Crystal	Symmetry	Case	Functional	Remark	Result	measured
BiAgSr2S4	P2/m	-	r²SCAN+rVV10	-	electron occupation of the 4d subshell per silver atom 9.9; occupied Ag 4d band center relative to the valence band maximum -2.52 eV; electron occupation of the 6s subshell per bismuth atom 2.0; occupied Bi 6s band center relative to the valence band maximum -10.46 eV; electron occupation of the 6p subshell per bismuth atom 2.1; electron occupation of the 3p subshell per sulfur atom 5.1	-
Zn5Pt6Si	Immm	-	r²SCAN	-	spectral width of the hyperbolic regime 0.00 eV; average interband ε₂ between 800 and 2500 nm 26	-
Pb2BO3Br	P321	-	HSE	-	calculated bandgap energy 4.3 eV	band gap = 3.33 eV (UV absorption edge)
In2Pd4Ba3	C2/m	-	r²SCAN	-	electric field gradient V_zz at In -7.01 ×10²¹ V/m²; asymmetry parameter of the electric field gradient at In 0.42; In quadrupolar coupling constant C_Q (absolute value) 131 MHz; highest-frequency In NQR line 21.5 MHz	-
CaO2(001) on a CaSe(100) substrate, fit 2	-	-	r²SCAN+rVV10	-	work of separation (WoS) 0.460 J/m²; d_min (film–substrate) 2.44 Å; potential step due to the interface dipole -0.290 eV	-
Ga2Al2In3N2As5	Cm	-	AK13	doubtful	harmonic mean of the directional hole effective masses 0.169 mₑ	-
Am2O5C	Cmcm	-	HSE	-	calculated direct band gap 2.93 eV	-
Sr3GeO5	P4/ncc	point defect N_{O}, site 16g at 0.08 0.66 0.4	HSE	-	E(0/1+) - E_VBM 0.53 eV; donor ionization energy (0/1+) 4.10 eV; acceptor ionization energy (1−/0) 1.40 eV; E_CBM - E(1−/0) 3.23 eV	-